| Formula | Space group | Method | Volume at 300 K from a machine-learned potential including vibrational effects [Å^3/atom] | experiment |
|---|---|---|---|---|
| Zr5CdBi3 | P63/mcm | a learned potential, at 300 K with vibrations, on a structure that the potential relaxed and DFT didn't | 22.42 | - |
| Cu<sub>3</sub>NiP<sub>2</sub> | Pn-3m, cubic | a learned potential, at 300 K with vibrations, on a structure that the potential relaxed and DFT didn't | 13.31 | - |
| V<sub>2</sub>Zn<sub>3</sub>O<sub>8</sub> | P4<sub>3</sub>32, cubic | a learned potential, at 300 K with vibrations, on a structure that the potential relaxed and DFT didn't | 11.21 | - |
| monoclinic MnLiO<sub>2</sub> | - | a learned potential, at 300 K with vibrations, on a structure that the potential relaxed and DFT didn't | 9.29 | MnLiO2 (Pmmn): volume = 9.17 Å³/atom (diffraction) |